DFT results

Formula; Space group; System; Functional; Remark; Result; expt.
BL LaTe₂S; -; -; r²SCAN+rVV10; this method failed a lab check: work of separation; work of separation 0.383 J/m²; -
long-period superstructure ε-Cu₃Sn; -; -; DFT-r2SCAN; -; "shear modulus 45.6 GPa; Young's modulus 122 GPa; Poisson ratio 0.34; density 9.15 g/cm³; hydrostatic bulk modulus 123 GPa; universal anisotropy index 0.28"; "Cu3Sn (Pmmn): shear modulus 46.7 GPa (ultrasonic pulse-echo), bulk modulus 113.8 GPa (ultrasonic pulse-echo); Cu3Sn (phase not stated): Young's modulus 132 GPa, Poisson's ratio 0.299 (298 K), density 8.9 g/cm³ (298 K)"
CuNbO₃; #12; O monovacancy, crystallographic site 4i, (x, y, z) = (0.13, 0, 0.44); DD-RSH-CAM; further charges may be stable; "transition level above valence band (+2/0) 2.02 eV; transition level below conduction band (+2/0) 1.10 eV"; -
PuHBrCl; #160; -; r²SCAN+rVV10; -; "mean Bader charge (Pu) 1.88 e; mean Bader charge (H) -0.56 e; mean Bader charge (Br) -0.62 e; mean Bader charge (Cl) -0.69 e"; -
MgAl₂Te₄; #82; free holes; r²SCAN + SOC; -; "Seebeck coefficient at 600 K (doping 1e+18 per cm³) 649 μV/K; Seebeck coefficient at 600 K (doping 1e+19 per cm³) 451 μV/K; Seebeck coefficient at 600 K (doping 1e+20 per cm³) 258 μV/K; Seebeck coefficient at 600 K (doping 1e+21 per cm³) 102 μV/K"; -
C₆H₄BrCu₂N₅; #9; -; r²SCAN+rVV10; -; bulk modulus 35 GPa; -
ordered ferroelectric Hf₀.₅Zr₀.₅O₂; -; interstitial Ga diffusion, triply positive; DFT-r2SCAN; -; "migration barrier (along [1 0 0]) 1.96 eV; upper bound on the migration barrier (within the (0 1 0) plane) 2.58 eV; upper bound on the migration barrier (in all three dimensions) 3.43 eV"; -
BaAg2; Cmmm; -; DFT-HSE06; -; theoretical band gap 0.00 eV; -